Calculated properties

With DFT-r2SCAN, we obtain for tetragonal Sr₂Zn₇In (P4̄m2) (remark: metallic, and in good metals electrons carry most of the heat) a ratio of bulk modulus to shear modulus of 2.09, a longitudinal acoustic velocity of 3.88 km/s, a shear-wave speed cs of 2.10 km/s, a mean acoustic wave velocity of 2.34 km/s, a θD of 253 K and a lower limit of lattice thermal conductivity of 0.59 W/(m·K).
With DFT-HSE06, we obtain for Cd3ZnSeTe3 (R3m) (-0.75% biaxial strain in the (10-10) plane) a lowest q = 0 optical phonon frequency ν_opt (minus sign if imaginary) of 25.60 cm-1.
Calculations on orthorhombic RbPaWO₆ (Imma) with DFT-HSE06 yield a theoretical direct band gap of 3.37 eV, a theoretical band gap with SOC of 3.11 eV and a theoretical min. direct gap (incl. SOC) of 3.11 eV.
With r2SCAN+rVV10 with HSE06 band edges, we obtain for Fe(100) on top of tetragonal BaTiO₃(100) (remark: this method failed a lab check: a barrier's change between two metals on one substrate) an electron Schottky barrier of 0.82 eV and a hole Schottky barrier of 2.46 eV.
With rMS-RPBEl, we obtain for triclinic Al₂SeSCl₂ (P1̄) a mh* (harmonic average over directions) of 1.915 m_e.
Calculations on Ti4InSb (C2/m) with DFT-r2SCAN yield a nearest-neighbour spacing d(Ti–Ti) of 2.83 angstrom, a shortest Ti–Sb bond length of 2.91 angstrom and a shortest Ti–In bond length of 2.92 angstrom.
Calculations on monoclinic KEr(SO₄)₂ (P2₁/c) with DFT-r2SCAN yield a vibrational Helmholtz energy A_vib at 50 K of 89 meV/atom, a vibrational Helmholtz energy A_vib at 100 K of 87 meV/atom, a vibrational Helmholtz energy A_vib at 200 K of 77 meV/atom, a vibrational Helmholtz energy A_vib at 298 K of 60 meV/atom, a vibrational Helmholtz energy A_vib at 600 K of -24 meV/atom and a vibrational Helmholtz energy A_vib at 1000 K of -186 meV/atom.
With DFT-r2SCAN, we obtain for hexagonal KScO₂ (P6₃/mmc) an effective mass of electrons in the (001) plane of 0.89 m_e and an electron mass parallel to the c-axis of 0.95 m_e.
Calculations on tetragonal La₁₀Sn₄O₃ (I4/mmm) with BEEF-vdW yield a density of states N(E) averaged over approximately EF ± 0.4 eV of 0.978 states/eV per atom.
With DFT-r2SCAN, we obtain for AlB2-type NbB₂ (P6/mmm) (at a temperature of 600 K) (remark: metallic, and in good metals electrons carry most of the heat; by r2SCAN, their part is 74 W/(m K) at 300 K; the lattice part leaves out scattering by electrons, so may be too high) a κL along a of 33 W/(m·K), a κL along b of 33 W/(m·K) and a LTC along the c-axis of 21 W/(m·K).
Calculations on a Mo_Ti center in ilmenite NiTiO₃ (R3̄) (substitution level 1/8) with PBEsol+U (remark: not the ground state; doubtful) yield a total spin magnetic moment of the cell of 14 Bohr magnetons and a largest local spin magnetic moment μ_spin of 1.747 Bohr magnetons.
Calculations on rock-salt VN (Fm3̄m) with SevenNet-l3i5 (machine-learned potential) yield a G_VRH of 40.35 GPa, an E_VRH of 116.2 GPa, an elastic tensor component C11 of 544.8 GPa, an elastic tensor component C12 of 216.5 GPa, an elastic tensor component C44 of 6.77 GPa and a Poisson's ratio (Hill) of 0.441. As measured, it has a shear modulus of 142 GPa (NaCl type) and a Young's modulus of 380 GPa (cubic, 298 K). As measured, VN (Fm-3m) has a C11 of 533 GPa (film, line-focus acoustic microscopy), a C12 of 135 GPa (film, line-focus acoustic microscopy), a C44 of 133 GPa (film, line-focus acoustic microscopy) and a Poisson's ratio of 0.256 (film, VRH average of measured elastic constants).
With r2SCAN+rVV10, we obtain for amorphous La56Al44 oxide (remark: a learned potential made the glass; this method failed its lab check; its conductivities tend to be low) a thermal conductivity (Allen-Feldman, 300 K) of 0.754 W/(m·K) and a thermal diffusivity α at 300 K of 0.352 mm²/s.
With DFT-r2SCAN, we obtain for tetragonal BaRu₂P₂ (I4/mmm) an avg. Bader charge (Ba) of 1.34 e, an avg. Bader charge (Ru) of -0.11 e and an avg. Bader charge (P) of -0.56 e.
Calculations on the monoclinic Sn₃Ge₄(1 0 0) surface (C2/m) (14.1 Å layer with hydrogen surface passivation) with HISS (remark: doubtful: this k-mesh is coarse for a metal) yield a surface electron affinity (EA) of 3.99 eV.
With DFT-HSE06, we obtain for the rhombohedral CaNbO₃(112̄0) surface (R3c) (thickness t = 5.6 Å) a density of states N(E) averaged over approximately EF ± 0.2 eV of 0.341 states/eV per atom.
With r2SCAN+rVV10, we obtain for amorphous Ge₃₃Te₁₃Se₅₄ (remark: a learned potential made the glass) a density of 4.419 g cm⁻³, a Young's modulus of elasticity of 17.622 GPa, an average atomic coordination of 2.647, an average distance between bonded atoms of 2.432 angstrom and an E_form of -0.154 eV atom⁻¹.
With r2SCAN+rVV10, we obtain for the rhombohedral CaPbTe₂(101̄4) surface (R3̄m) a surface ionization energy of 4.65 eV.
With r2SCAN+rVV10, we obtain for Bi (Pnma) a D(EF) with spin-orbit interaction of 0.29 per eV per atom.
Calculations on paramelaconite (Cu₄O₃) with DFT-r2SCAN yield a vibrational Helmholtz energy A_vib at 50 K of 57 meV/atom, a vibrational Helmholtz energy A_vib at 100 K of 55 meV/atom, a vibrational Helmholtz energy A_vib at 200 K of 41 meV/atom, a vibrational Helmholtz energy A_vib at 298 K of 20 meV/atom, a vibrational Helmholtz energy A_vib at 600 K of -83 meV/atom and a vibrational Helmholtz energy A_vib at 1000 K of -276 meV/atom.
Calculations on a Va_O⁰ center in stibivanite-2O (VSb₂O₅) (Wyckoff position 4c at (0.16, 0.25, 0.79), O-rich limit) with r2SCAN+U yield an E_form of 3.88 eV.
With MACE-MPA-0 (machine-learned potential), we obtain for hexagonal Re₆CoNi (P6̄m2) a lowest q = 0 optical phonon frequency ν_opt (minus sign if imaginary) of 37.17 cm-1.
Calculations on a Se_Sn center in tetragonal Sn₆SiO₈ (I4̄m2) (substitution level 1/12) with DFT-PBEsol yield a substitution energy of 2.33 eV.
Calculations on tetragonal Rh₂CuAl₄ (P4/mmm) with DFT-r2SCAN yield a plasma frequency ωp of 6.93 eV, an RMS Fermi velocity of 8.08 ×10⁵ m/s, a ρ0λ product of 8.59 ×10⁻¹⁶ Ω m², a lowest free-carrier plasma energy of 6.55 eV, an ωp,max of 7.12 eV and a figure of merit ρλ along the optimal transport axis of 8.15 ×10⁻¹⁶ Ω m².
With r2SCAN+rVV10 and r2SCAN, we obtain for Sb2TeSe2 (R3m) an effective LO phonon energy ħω_LO of 18 meV.
Calculations on the cubic Ti₂VGa(1 1 0) surface (Fm3̄m) with DFT-r2SCAN yield a work function φ of 4.38 eV.
With HISS, we obtain for BaV2O6 (C222) a theoretical band gap of 5.33 eV.
With r2SCAN+rVV10, we obtain for cubic Zn₄TeSe₃ (P4̄3m) a vibrational Helmholtz energy A_vib at 50 K of 27 meV/atom, a vibrational Helmholtz energy A_vib at 100 K of 22 meV/atom, a vibrational Helmholtz energy A_vib at 200 K of -1 meV/atom, a vibrational Helmholtz energy A_vib at 298 K of -34 meV/atom, a vibrational Helmholtz energy A_vib at 600 K of -180 meV/atom and a vibrational Helmholtz energy A_vib at 1000 K of -433 meV/atom.
With r2SCAN+rVV10, we obtain for RbPrHgTe3 (Cmcm) an electron effective mass along the a axis of 0.20 m_e, an electron mass parallel to the c-axis of 0.30 m_e and an effective mass of electrons along the crystallographic b axis of 0.35 m_e.
Calculations on triclinic C₂₄H₄₂Br₂N₂S₂Si₂ (P1̄) with r2SCAN+rVV10 yield an electron occupation of the 2p subshell per nitrogen atom of 3.5, a normalized first moment of the occupied N 2p projected density of states about the VBM of -3.89 eV, an electron occupation of the 1s subshell per hydrogen atom of 0.7, a normalized first moment of the occupied H 1s projected density of states about the VBM of -4.51 eV, an electron occupation of the 3p subshell per silicon atom of 1.7 and a normalized first moment of the occupied Si 3p projected density of states about the VBM of -3.23 eV.
With r2SCAN+rVV10, we obtain for Cs2Ce2TeS3 (P3m1) a V/N of 33.7 Å³ per atom.
Calculations on monoclinic Hf₃TiBr₁₀I₂ (Cm) with r2SCAN+D3(BJ) yield an average bond length from Ti to its 7 closest atoms of 2.768 angstrom and an average bond length from Hf to its 7 closest atoms of 2.743 angstrom.